DFT results

formula  space group  functional  Sommerfeld coefficient [mJ/(mol K²)]  measured
TaNb  Pm-3m  PBEsol with the coupling to phonons  13.27  Nb0.5Ta0.5 (alloy, Im-3m): Sommerfeld coefficient 6.3 mJ/(mol K²)
lanthanum sesquicarbide  C2/m  PBEsol with the coupling to phonons  9.68  La2C3 (Pu2C3 type, I-43d): Sommerfeld coefficient 10.6 mJ/(mol K²)
intermetallic AuGa₂  Fm3̄m  PBEsol with the coupling to phonons  3.26  Sommerfeld coefficient 2.7 mJ/(mol K²) (CaF2 type, low-temperature calorimetry)
Au2Bi  Fd-3m  PBEsol with the coupling to phonons  2.15  Sommerfeld coefficient 2.301 mJ/(mol K²) (by low-temperature heat capacity, on a single crystal)
niobium monocarbide  R3̄m  PBEsol with the coupling to phonons  5.10  NbC (Fm-3m): Sommerfeld coefficient 2.6 mJ/(mol K²) (low-temperature specific heat)
intermetallic TlBi₂  Cmmm  PBEsol with the coupling to phonons  7.13  TlBi2 (P6/mmm): Sommerfeld coefficient 8.64 mJ/(mol K²) (below 4 K, by relaxation calorimetry, on a polycrystal)
technetium  P3̄m1  PBEsol with the coupling to phonons  5.29  Tc (P63/mmc): Sommerfeld coefficient 4.84 mJ/(mol K²)
LaPt₃Si (lanthanum platinum silicide)  P4mm  PBEsol with the coupling to phonons  12.03  Sommerfeld coefficient 9 mJ/(mol K²) (specific heat)
ε-NbN  P63/mmc  PBEsol with the coupling to phonons  0.84  NbN (phase not stated): Sommerfeld coefficient 2.6 mJ/(mol K²) (low-temperature specific heat)
1T-cobalt ditelluride  -  PBEsol with the coupling to phonons  5.01  CoTe2 (Pnnm): Sommerfeld coefficient 12.45 mJ/(mol K²) (below 7 K, from the heat capacity, on a single crystal)
intermetallic HfRe₂  Fd3̄m  PBEsol with the coupling to phonons  15.80  HfRe2 (P63/mmc): Sommerfeld coefficient 11.04 mJ/(mol K²)
ReB2-type osmium diboride  -  PBEsol with the coupling to phonons  3.77  OsB2 (Pmmn): Sommerfeld coefficient 1.95 mJ/(mol K²) (below 10 K, by heat capacity, on a single crystal)
SrPd₂As₂ (strontium palladium arsenide)  I4/mmm  PBEsol with the coupling to phonons  7.36  Sommerfeld coefficient 6.45 mJ/(mol K²) (at low temperatures, from the normal-state heat capacity, on a single crystal)
Hf2InC MAX phase  P63/mmc  PBEsol with the coupling to phonons  2.66  Sommerfeld coefficient 3.4 mJ/(mol K²) (211 MAX phase, low-temperature heat capacity)
beta-tungsten diphosphide  -  PBEsol with the coupling to phonons  1.63  Sommerfeld coefficient 1.5 mJ/(mol K²) (at low temperatures, by heat capacity, on single crystals)
intermetallic BaSn₅  P6/mmm  PBEsol with the coupling to phonons  11.26  Sommerfeld coefficient 10.8 mJ/(mol K²) (roughly, down to 0.4 K, by relaxation calorimetry, on a single crystal)